With DFT-r2SCAN, we obtain for RuAsSe (P21/c, monoclinic) a lowest q = 0 optical phonon frequency ν_opt (minus sign if imaginary) of 120.2 1/cm, an average linear thermal expansion coefficient at 300 K of 6.806 10⁻⁶/K, a heat-capacity-weighted average of the mode Grüneisen parameters at 300 K of 1.426, a C_p(300 K) of 69.06 J/(mol K) and an entropy (298.15 K) of 80.37 J/(mol K). Calculations on Al3AsSb2 (P3m1) with DFT-r2SCAN yield an entropy (298.15 K) of 183.54 J/(mol K). Calculations on Fe (Fm-3m) with DFT-r2SCAN (remark: doubtful: differences from other cells or methods may come from unequal k-meshes, smearings or other settings) yield an entropy (298.15 K) of 26.66 J/(mol K). In experiments on Fe (Im-3m), the standard entropy is 27.3 J/(mol K) (298.15 K, evaluated compilation). Calculations on TiNbCoSi2 (I-4m2, tetragonal) (2.5 GPa) with PBEsol+DMFT yield a linear specific heat coefficient γ of 35.605 mJ/(mol K²). Calculations on Ba2Lu2O5 (Ima2, orthorhombic) with DFT-r2SCAN yield a heat capacity C_v at 50 K of 55.8 J/(mol K), a heat capacity C_v at 100 K of 111.6 J/(mol K), a heat capacity C_v at 200 K of 169.2 J/(mol K), a heat capacity C_v at 298 K of 193.5 J/(mol K), a heat capacity C_v at 600 K of 215.1 J/(mol K) and a heat capacity C_v at 1000 K of 221.4 J/(mol K). With r²SCAN+rVV10, we obtain for PmErIn2Te4 (P2/m, monoclinic) (remark: 4f levels left out) a convex hull distance ΔE_hull of 33 meV per atom, a density of states at the Fermi level of 0.03 per eV per atom, a γ_band of 0.48 mJ/(mol K²), a density ρ of 6.51 g/cm^3 and an E_form (SOC) of -1.118 eV per atom. With DFT-r2SCAN, we obtain for Co2Al9 a reaction volume change ΔV/V_0 (elements → compound) of -1.75 %, a ΔH_f of -306.7 kJ/mol, a decomposition energy (compound minus competing phases) of -25.1 kJ/mol, an elastic modulus of 203.500 GPa, a bulk modulus B of 115.8 GPa and a G of 84.3 GPa. Calculations on BaSr2Ni (Cmcm, orthorhombic) with r²SCAN+rVV10 yield a convex hull distance ΔE_hull of 115 meV per atom, a crystal binding energy relative to isolated atoms of 2.66 eV per atom, a density of states at the Fermi level of 0.53 per eV per atom, a γ_band of 5.00 mJ/(mol K²) and a density ρ of 3.90 g/cm^3. Calculations on SnHgS2 (R3m, rhombohedral) with DFT-PBEsol yield an entropy (298.15 K) of 174.60 J/(mol K). With DFT-r2SCAN, we obtain for La2AgGa (P4/mmm) a convex hull distance ΔE_hull of 50 meV per atom, a crystal binding energy relative to isolated atoms of 3.82 eV per atom, a density of states at the Fermi level of 1.05 per eV per atom, a γ_band of 9.92 mJ/(mol K²) and a density ρ of 6.88 g/cm^3. With DFT-r2SCAN, we obtain for ZrAu4Zn3 (R-3m, rhombohedral) a convex hull distance ΔE_hull of 35 meV per atom, a crystal binding energy relative to isolated atoms of 3.31 eV per atom, a density of states at the Fermi level of 0.40 per eV per atom, a γ_band of 7.52 mJ/(mol K²), a density ρ of 13.16 g/cm^3 and an E_form (SOC) of -0.352 eV per atom. With DFT-r2SCAN, we obtain for Y2MgCu2 (C2/c) a convex hull distance ΔE_hull of 50 meV per atom, a crystal binding energy relative to isolated atoms of 3.73 eV per atom, a density of states at the Fermi level of 0.73 per eV per atom, a γ_band of 8.60 mJ/(mol K²) and a density ρ of 5.09 g/cm^3. Calculations on ScTiIn2 (P4/mmm, tetragonal) with DFT-r2SCAN yield a convex hull distance ΔE_hull of 0.0 meV per atom, a crystal binding energy relative to isolated atoms of 3.81 eV per atom, a density of states at the Fermi level of 0.25 per eV per atom, a γ_band of 2.36 mJ/(mol K²) and a density ρ of 6.43 g/cm^3. Calculations on LaSb5O12 (R-3m, rhombohedral) with DFT-r2SCAN yield a heat capacity C_v at 50 K of 56 J/(mol K), a heat capacity C_v at 100 K of 146 J/(mol K), a heat capacity C_v at 200 K of 272 J/(mol K), a heat capacity C_v at 298 K of 340 J/(mol K), a heat capacity C_v at 600 K of 414 J/(mol K) and a heat capacity C_v at 1000 K of 436 J/(mol K). With DFT-PBEsol, we obtain for HfZr3C (Pm-3m, cubic) a lowest q = 0 optical phonon frequency ν_opt (minus sign if imaginary) of 133.6 1/cm, an average linear thermal expansion coefficient at 300 K of 4.790 10⁻⁶/K, a heat-capacity-weighted average of the mode Grüneisen parameters at 300 K of 0.987, a C_p(300 K) of 115.95 J/(mol K) and an entropy (298.15 K) of 167.40 J/(mol K). With r²SCAN+rVV10, we obtain for K2Au2NpTe4 (C2/m, monoclinic) a crystal binding energy relative to isolated atoms of 3.58 eV per atom, a density of states at the Fermi level of 0.29 per eV per atom, a γ_band of 6.12 mJ/(mol K²) and a density ρ of 7.26 g/cm^3.